Computed values

Li2ZnSnSe4 (Pc) / revPBE / volume per atom 26.6 Å^3/atom [experiment: volume = 24.45 Å³/atom (296 K, diffraction)]